Computed values

At the PBEsol level, HfZrNi2Au2Si4 [P-4m2, tetragonal] (2 + 2 superlattice) shows a volume of 15 Å³/atom.

According to rigid-ion Morse (force field), h-MgO [P63/mmc] (-1.5% biaxial strain in the (11-20) plane) has a volume of 11 Å³/atom. In the lab, unstrained MgO (Fm-3m) shows a volume of 9.35 Å³/atom (300 K, diffraction).

At the PET-OMat-S (machine-learned potential) level, LaPdInGa2 [Imm2, orthorhombic] shows a volume of 22 Å³/atom.

According to r2SCAN, HfNi5P4 [Immm, orthorhombic] has a volume of 13 Å³/atom.

According to r2SCAN, EuSi(PO4)2 [C2/m] has a volume of 12 Å³/atom.

At the r2SCAN level, Ni3PtSi4 [P2_1/m, monoclinic] shows a volume of 13 Å³/atom.

At the r2SCAN level, Rb2CuCl4·2H2O [P42/mnm] shows a volume of 18 Å³/atom. Experimentally, it has a volume of 17.81 Å³/atom (diffraction).

At the BEEF-vdW level, Mg2RhIn3 [R-3m, rhombohedral] shows a volume of 22 Å³/atom.

According to r2SCAN, Fe5Rh4Pd [P4/mmm, tetragonal] has a volume of 14 Å³/atom.

According to LDA, Hg2Cd2Se3Te [P-4m2, tetragonal] has a volume of 29 Å³/atom.

According to LDA, BiGaSeTe2 [R-3m, rhombohedral] has a volume of 28 Å³/atom.

According to r²SCAN+U+rVV10, ScCrO2Cl2 [Pmm2] has a volume of 17 Å³/atom.

According to r2SCAN, LaNiIr [Imma] has a volume of 18 Å³/atom.

At the r2SCAN level, ScHf3Ni2 [Fd-3m, cubic] shows a volume of 18 Å³/atom.

According to r2SCAN, Cs3RbBr4 [Cmmm, orthorhombic] (+2% uniaxial strain along [001]) has a volume of 47 Å³/atom.

At the r2SCAN level, SrInSn2 [P4/mmm, tetragonal] shows a volume of 30 Å³/atom.

According to PBEsol, Tl2Ga2AlAs5 [I-4m2] has a volume of 25 Å³/atom.

At the r2SCAN level, Ca4Ag3Sn [Pmm2, orthorhombic] shows a volume of 27 Å³/atom.

According to r²SCAN+D3(BJ), CaThIBr5 [P1, triclinic] has a volume of 37 Å³/atom.

According to HSEsol, NbCo3Al2 [P4/mmm, tetragonal] has a volume of 12 Å³/atom.

At the r2SCAN level, YSc2N3 [P-3m1, trigonal] shows a volume of 12 Å³/atom.

According to WC, Mg7Sn [P-6m2, hexagonal] has a volume of 23 Å³/atom.

At the HSE06+D3 level, GeF4 [I-43m] (remark: doubtful: two programs disagree under rVV10) shows a volume of 16 Å³/atom. When it is measured, the volume is 16.50 Å³/atom (diffraction).

According to HSE06, CoIn2 [Fddd, orthorhombic] (+1.5% uniaxial strain along [001]) has a volume of 18 Å³/atom. When unstrained CoIn2 (Fddd) is measured, the volume is 18.46 Å³/atom (diffraction).

According to r2SCAN, Sr3B6O11F2 [P2_1, monoclinic] has a volume of 11 Å³/atom. Experiment gives it a volume of 11.08 Å³/atom (293 K, diffraction).

According to r2SCAN, Au3GaSn [C2/m, monoclinic] has a volume of 20 Å³/atom.

At the r2SCAN level, Sc10C3Sb4 [I4/mmm] shows a volume of 19 Å³/atom.

According to SCAN, ScZnIn [F-43m, cubic] has a volume of 21 Å³/atom.

At the HISS level, Fe2Ni2Al [R-3m] shows a volume of 12 Å³/atom.

At the PBEsol level, NaAuC2 [P-6m2, hexagonal] shows a volume of 22 Å³/atom.

According to SevenNet-0 (machine-learned potential), YZn2SbO6 [R3] has a volume of 12 Å³/atom.

According to r2SCAN, Ni3S4 [Fd-3m, cubic] has a volume of 15 Å³/atom. Experimentally, it has a volume of 16.05 Å³/atom (diffraction).